At the r²SCAN level, orthorhombic CdP2 (uniaxial [010] strain of -1.5%, laterally clamped) shows a lowest optical-branch frequency at the BZ center (negative for an imaginary mode) of 57.38 1/cm, an average high-frequency dielectric constant of 8.770 and a static refractive index n(0) averaged over directions of 2.961. Measurements on unstrained CdP2 (P43212) find a refractive index of 3.281 (single crystal, at 632.8 nm, along c, 293 K). Measurements on unstrained CdP2 (tetragonal) find an electronic permittivity of 7.7 (single crystal, along c, 300 K, infrared reflectivity oscillator fit). At the r²SCAN+rVV10 level, CsBiZnSe3 (#11) shows a hull distance of 21 meV/atom, an energy of cohesion of 3.07 eV atom⁻¹, a crystal density of 5.52 g/cm³ and an E_form (SOC) of -0.836 eV atom⁻¹.